DFT results

crystal; symmetry; case; theory; V/N [Å³ per atom]; expt.
CaCN2; R-3m; -; PBE; 15; volume 14.54 Å³/atom (diffraction)
GaGe2; Imm2; -; r2SCAN; 23; -
Co2IrTa; P4/mmm; -; TPSS; 13; -
Pt4La3; I-43d; spin polarisation off; r2SCAN; 24; -